Calculated properties

lead monoselenide (P2<sub>1</sub>/m, #11), under 1.5 GPa
functional: PBEsol
volume: 29.8 Å^3/atom
measured: PbSe (Fm-3m) at ambient pressure: volume 28.67 Å³/atom (298 K, diffraction)

Sb<sub>2</sub>OSe<sub>2</sub> (C2/m, #12)
functional: HSE06
ε<sub>inf</sub>: 9.64
RI: 3.11
birefringence Δn: 0.667
sub-bandgap reflectance: 0.263
α<sub>el</sub>: 21.2 Å³ per formula unit

Mg3Hg4Se2Te5 (R3m), +1.6% uniaxial strain along [0001]
functional: HSE06
average transverse strain: -0.418 %

MgPo (R-3m), temperature: 300
functional: r2SCAN+rVV10
r2SCAN BTE lattice thermal conductivity along c at 300 K: 1.86 W/(m·K)

NaAcOsO<sub>6</sub> (P312, #149)
functional: r2SCAN
principal component of the electric field gradient at the oxygen site: 2.55 ×10²¹ V/m²
O quadrupolar asymmetry parameter η<sub>Q</sub>: 0.14
unsigned quadrupole coupling constant (QCC) of O: 1.58 MHz
highest ν<sub>NQR</sub>(O): 0.472 MHz

C<sub>10</sub>H<sub>9</sub>FN<sub>2</sub>O<sub>4</sub> (P-1, #2)
functional: r2SCAN+rVV10
calculated E<sub>g</sub> (direct): 2.35 eV

RbCeNiS<sub>3</sub> (Cmcm, #63)
functional: r2SCAN+rVV10
elastic constant C<sub>44</sub>: 9.4 GPa
elastic constant C<sub>55</sub>: 30.2 GPa
elastic constant C<sub>66</sub>: 20.7 GPa

kesterite-type copper zinc tin selenide, -1% biaxial strain parallel to (001)
functional: r2SCAN
lowest Γ-point phonon frequency excluding acoustic modes (imaginary reported as negative): 60.75 cm-1
orientation-averaged phonon thermal conductivity at 300 K: 7.520 W/(m·K)
300 K lattice thermal conductivity (LTC) transverse to the c axis: 7.437 W/(m·K)
c-axis phonon thermal conductivity κ<sub>ph</sub> at T = 300 K: 7.685 W/(m·K)
mean phonon thermal conductivity κ<sub>ph</sub> at 300 K, excluding phonon-isotope scattering: 7.600 W/(m·K)
measured: unstrained Cu2ZnSnSe4 (I-4): thermal conductivity 3.2 W/(m K), thermal conductivity 3.3 W/(m K) (300 K)

Fe<sub>3</sub>ZnC (R-3m, #166)
functional: HSE06
calculated bandgap: 0.00 eV

β-GaSe (P63/mmc)
functional: r2SCAN+rVV10
E above hull: 0.0 meV per atom
cohesive energy E<sub>c</sub>: 3.54 eV/atom
density ρ: 5.02 g/cm^3
measured: density 5.03 g/cm³ (hexagonal)

Na<sub>2</sub>Ba<sub>2</sub>UO<sub>2</sub>S<sub>4</sub> (P-1, #2)
functional: r2SCAN
E above hull: 0.0 meV per atom
cohesive energy E<sub>c</sub>: 4.98 eV/atom
density ρ: 4.63 g/cm^3
energy of formation including the spin-orbit interaction: -2.344 eV/atom

Bi4As2S3 (P-3m1)
functional: r2SCAN+rVV10
shortest Bi–S bond length: 2.74 Å
shortest Bi–As bond length: 2.86 Å

Cu<sub>2</sub>MgGeTe<sub>4</sub> (I-42m, #121)
functional: r2SCAN + spin-orbit coupling
remark: The undoped crystal's own electrons and holes change the coefficient by 10 μV/K or more up to 10¹⁸ per cm³ at 300 K, up to 10¹⁹ at 600 K and up to 10²⁰ at 900 K, and the second set's often at heavier doping and lower temperature too. Those values hang on the gap, and on giving electrons and holes the same relaxation time. r2SCAN usually makes a gap too narrow. HSE06 gives these bands a gap of 0.71 eV
intrinsic Seebeck coefficient along the a axis at 300 K: -109 μV/K
intrinsic Seebeck coefficient along the a axis at 600 K: -63 μV/K
intrinsic Seebeck coefficient along the a axis at 900 K: -29 μV/K
intrinsic Seebeck coefficient along the c axis at 300 K: 31 μV/K
intrinsic Seebeck coefficient along the c axis at 600 K: 58 μV/K
intrinsic Seebeck coefficient along the c axis at 900 K: 100 μV/K

SnTaS4 (C2/m), 119Sn Mössbauer spectrum
functional: r2SCAN+rVV10
Sn isomer shift relative to CaSnO<sub>3</sub> or SnO<sub>2</sub>: 1.96 mm/s
Mössbauer quadrupole splitting of tin: -0.40 mm/s
principal component of the electric field gradient at the tin site: 4.84 ×10²¹ V/m²
Sn quadrupolar asymmetry parameter η<sub>Q</sub>: 0.23

ditellurium bromide (Pnma, #62)
functional: r2SCAN+rVV10
average Bader volume per Te atom: 32.7 Å³
average Bader volume per Br atom: 34.7 Å³

Cr<sub>3</sub>Co<sub>6</sub>InGa<sub>2</sub> (Immm, #71)
functional: PBEsol
mixing enthalpy with respect to Fm-3m CrCo<sub>2</sub>In and Fm-3m CrCo<sub>2</sub>Ga: 6.590 meV per atom
ν (Hill average): 0.341
polycrystalline longitudinal elastic wave velocity v<sub>l</sub>: 5.945 km/s
isotropic aggregate V<sub>S</sub>: 2.923 km/s
elastic-constant Debye temperature T<sub>D</sub>: 430.0 K

BiPuCl<sub>6</sub> (R-3, #148)
functional: r2SCAN+rVV10
electron effective mass in the ab plane: 8.3 mₑ
electron effective mass along c: 6.1 mₑ

strontium zirconium selenide (100) surface (Pnma, #62)
functional: r2SCAN
surface energy per unit area: 0.44 J/m^2

Rb<sub>2</sub>SrCr<sub>2</sub>O<sub>8</sub> (R-3m, #166)
functional: r2SCAN
E above hull: 0.0 meV per atom
cohesive energy E<sub>c</sub>: 4.87 eV/atom
density ρ: 3.93 g/cm^3

La<sub>2</sub>Cu<sub>5</sub>Au<sub>5</sub> (Pmmm, #47)
functional: r2SCAN
smallest copper–copper separation d<sub>min</sub>: 2.63 Å
shortest Cu–Au bond length: 2.64 Å
smallest gold–gold separation d<sub>min</sub>: 2.79 Å
shortest La–Au bond length: 3.05 Å

Pd<sub>3</sub>Cu<sub>2</sub>B (Cmmm, #65)
functional: r2SCAN
principal component of the electric field gradient at the copper site: 1.00 ×10²¹ V/m²
Cu quadrupolar asymmetry parameter η<sub>Q</sub>: 0.59
unsigned quadrupole coupling constant (QCC) of Cu: 5.32 MHz
highest ν<sub>NQR</sub>(Cu): 2.81 MHz
principal component of the electric field gradient at the boron site: -0.41 ×10²¹ V/m²
B quadrupolar asymmetry parameter η<sub>Q</sub>: 0.78

CaYAuSe<sub>3</sub> (Cmcm, #63)
functional: r2SCAN
E above hull: 97 meV per atom
cohesive energy E<sub>c</sub>: 4.48 eV/atom
density ρ: 6.41 g/cm^3
energy of formation including the spin-orbit interaction: -1.614 eV/atom

Ba<sub>3</sub>NSe (Cmcm, #63)
functional: r2SCAN
volume: 34.9 Å^3/atom

Cu(001) on PbWO4(101) (scheelite structure)
functional: r2SCAN+rVV10 with HSE06 band edges
E<sub>c</sub> − E<sub>F</sub> at the interface: 1.78 eV